DFT results

Task: estimate the DFT (PBE) result for the (101) NaAuGe surface [Imm2, orthorhombic].
Answer: surface energy 0.55 J/m2

Task: estimate the r2SCAN meta-GGA result for YNi3H [P63/mmc].
Answer: average volume per atom 11.7 Å3/atom

Task: estimate the r2SCAN+rVV10 result for Li2MgPH [P4/mbm, tetragonal].
Answer: E_compound − E_competing phases 91 meV atom⁻¹

Q: What does DFT (PBEsol) give for WNbGeSi3 [P4mm, tetragonal]?
A: The wavenumber of the lowest-lying optical phonon at the Brillouin zone centre (negative if imaginary) is 144.2 cm-1, the ρph(300 K) along c is 47.36 micro-ohm cm, the dimensionless electron–phonon coupling λel-ph is 0.191 and the electron MFP at 300 K is 13.59 nm.

Task: estimate the DFT (PBEsol) result for CsCl-type TaMo.
Answer: ρ(300 K) 4.2 micro-ohm cm

Task: estimate the r2SCAN meta-GGA result for NaMn2SbTe [I41md, tetragonal].
Answer: density ρ 4.60 g/cm^3 and cohesion energy 3.03 eV/atom

Task: estimate the DFT (PBEsol) result for a sheet of As2S3 (+2% uniaxial strain in its plane, at right angles to a shortest lattice vector, other dimensions held).
Answer: strain-induced change in total energy 2.152 meV atom⁻¹ and σ2D (uniaxial, tensile positive) 0.868 N/m

Task: estimate the HSE06 hybrid DFT result for KLaO2 [R-3m, rhombohedral].
Answer: calculated Eg 5.23 eV

Q: What does r2SCAN, of the electrons alone give for NaIn2AlTe4 [I222, orthorhombic]?
A: The refractive index anisotropy (Δn) is 0.205 and the refr. index is 3.195.

Q: What does r2SCAN+rVV10 give for NiV2Br6 [R-3, rhombohedral]?
A: The average volume per atom is 24.5 Å3/atom.

Q: What does r2SCAN+rVV10 give for ScRuP [P-62m, hexagonal]?
A: The density ρ is 6.63 g/cm^3, the E_compound − E_competing phases is -165 meV atom⁻¹, the cohesion energy is 6.12 eV/atom and the total DOS at the Fermi energy is 0.29 per eV per atom.

Q: What does r2SCAN meta-GGA give for CaC2-type yttrium dicarbide (-3% uniaxial strain along [001])?
A: The average volume per atom is 13.6 Å3/atom.
In the lab, unstrained YC2 (I4/mmm) shows a volume of 13.95 Å³/atom (diffraction).